We ran r2SCAN meta-GGA on Ti3WRh2 (P4/mmm) (remark: metallic, and in good metals electrons carry most of the heat) and found that its K/G is 2.92, its longitudinal speed of sound is 5.51 km/s, its sound velocity v_T (shear mode) is 2.67 km/s, its Debye velocity is 3.00 km/s, its Debye temperature T_D is 362 K and its κ_min is 0.99 W/m-K.
We ran r2SCAN meta-GGA on Sr3Al4O9 (P-1) and found that its electron effective mass m_n* (density of states) is 0.44 m_e, its effective DOS N_c (T = 300 K) is 7.4e+18 cm^-3, its energy of the next conduction band above the lowest one is 1.42 eV, its effective mass of a hole (m*_h) is 10 m_e, its hole DOS effective mass is 11 m_e and its valence band effective density of states N_v at 300 K is 8.6e+20 cm^-3.
When InSbO4 (indium antimonate) (P21/c) is calculated with r2SCAN meta-GGA, the phonon free energy at 50 K is 70 meV/atom, the phonon free energy at 100 K is 69 meV/atom, the phonon free energy at 200 K is 61 meV/atom, the phonon free energy at 298 K is 45 meV/atom, the phonon free energy at 600 K is -37 meV/atom and the phonon free energy at 1000 K is -201 meV/atom.
We ran DFT (PBEsol) on Sr4Ag3Sn (Pmm2) and found that its density of states within about 0.2 eV of the Fermi energy is 0.687 states/eV per atom.
When K2Ba3Hf2O5ClF5 (P4mm) is calculated with r2SCAN+rVV10, the conduction-band density of states effective mass is 0.57 m_e, the hole density-of-states effective mass is 1.29 m_e, the minimum energy separation to the next conduction band for states near the CBM is 0.11 eV, the smallest principal value of the conduction-band effective mass tensor is 0.36 m_e, the energy separation between the CBM and the opposite-spin conduction band edge is 0.00 eV and the energy separation to the next conduction band at the CBM is 0.18 eV.
When Sr21La6O26 (P1) is calculated with r2SCAN meta-GGA, the formation enthalpy is -2.90 eV/atom.
We ran r2SCAN meta-GGA on SrLa3Co8P8 (P4/mmm) and found that its PDOS(E_F) of strontium 4d orbitals per eV per atom of Sr is 0.33, its PDOS(E_F) of lanthanum 5d orbitals per eV per atom of La is 0.58, its PDOS(E_F) of lanthanum 4f orbitals per eV per atom of La is 0.11, its PDOS(E_F) of cobalt 3d orbitals per eV per atom of Co is 0.64 and its PDOS(E_F) of phosphorus 3p orbitals per eV per atom of P is 0.30.
We ran optB88-vdW on Li6TaNb4VCo6Al6 (P1) and found that its calculated E_g is 0.00 eV.
We ran r2SCAN0 on anti-ReO3 copper nitride and found that its calculated E_g is 1.66 eV. Measurements on it find a band gap of 1.75 eV.
We ran r2SCAN+rVV10 on Cu7Te4 (P-3m1) and found that its volume is 19.2 A^3/atom. When Cu7Te4 (P3m1) is measured, the volume is 19.49 Å³/atom (diffraction).
We ran r2SCAN meta-GGA on amorphous Co83B12Cr5 (remark: a learned potential made the glass; some cells are partly ordered) and found that its specific heat capacity in the harmonic approximation at 100 K is 0.231 J/g·K, its specific heat capacity in the harmonic approximation at 150 K is 0.320 J/g·K, its specific heat capacity in the harmonic approximation at 200 K is 0.371 J/g·K, its specific heat capacity in the harmonic approximation at 250 K is 0.401 J/g·K, its specific heat capacity in the harmonic approximation at 300 K is 0.419 J/g·K and its specific heat capacity in the harmonic approximation at 400 K is 0.441 J/g·K.
When Rb2CuVI6 (C2) is calculated with r2SCAN+U+rVV10, the volume is 36.3 A^3/atom.
When Hf5Co (Cmmm) is calculated with DFT (PBEsol), the ρ is 13.81 g/cm^3, the mean distance to the closest neighbouring atom is 2.780 Å, the length of lattice vector a is 3.182 Å, the b is 14.49 Å, the length of lattice vector c is 4.963 Å and the average distance from the Hf site to its first coordination shell is 3.047 Å.
When the point defect V_Sr in Sr2CoTaO6 (Fm-3m) (in the growth environment that most promotes this defect) is calculated with r2SCAN with HSE06 band edges (remark: further charges may be stable), the E_f(q = +2, E_F = E_VBM) is 5.20 eV, the E_f(q = 0, E_F = E_VBM) is 5.40 eV, the E_f(q = -1, E_F = E_VBM) is 5.50 eV and the E_f(q = -2, E_F = E_VBM) is 6.01 eV.
We ran DFT (PBEsol) on a (010) film of MgCdS2 (about 13 Å thick) and found that its ionization potential is 5.31 eV.
We ran AM05 on MgAl2Se4 (Fd-3m) and found that its frequency of the lowest Γ-point optical mode (negative values denote imaginary frequencies) is 83.90 cm⁻¹.
We ran r2SCAN+U on Y4Ni3FeO12 (P-1) and found that its volume is 10.8 A^3/atom.
We ran r2SCAN meta-GGA on the (100) surface of Pb2NbO2(SeO3)2Cl (P21) (ending in O over Se) and found that its outward relaxation of surface O atoms relative to the slab center is -0.41 Å.
When Fe3Zn4 (P63/m) is calculated with r2SCAN with spin–orbit coupling, the anisotropy constant K is 0.13 MJ/m³, the magnetocrystalline energy is 0.025 meV per magnetic atom, the anisotropy field is 0.33 T, the dimensionless magnetic hardness (κ) is 0.40, the upper limit of the energy product is 179 kJ/m³ and the total spin magnetisation (μ₀M_spin) is 1.01 T.
When MgHf2CoIr2Al2 (P-4m2) is calculated with r2SCAN meta-GGA, the calculated E_g is 0.00 eV.
We ran HSE06 with spin–orbit coupling on hole transport in ilmenite-type cadmium metagermanate and found that its Seebeck coefficient α for a doping density of 1e+18/cm³ at 600 K is 880 μV K⁻¹, its Seebeck coefficient α for a doping density of 1e+19/cm³ at 600 K is 681 μV K⁻¹, its Seebeck coefficient α for a doping density of 1e+20/cm³ at 600 K is 483 μV K⁻¹ and its Seebeck coefficient α for a doping density of 1e+21/cm³ at 600 K is 286 μV K⁻¹.
When DyFeO3 orthoferrite is calculated with revPBE+D3, the length of lattice vector a is 5.635 Å, the b is 7.595 Å and the length of lattice vector c is 5.255 Å. In experiments on DyFeO3 (Pnma), a = 5.596, b = 7.629, c = 5.301 Å (293 K, diffraction, on the paper's own axes).
When C5N4 (I-43m) is calculated with HSE06 hybrid DFT, the formation enthalpy is 0.77 eV/atom.
When Ag4ZrS4 (I-42m) is calculated with r2SCAN meta-GGA, the ion-clamped dielectric constant is 6.30, the ionic dielectric constant is 2.57, the n is 2.51, the optical birefringence is 0.094, the below-gap reflectance is 0.185 and the electronic polarizability is 31.8 Å³ per formula unit.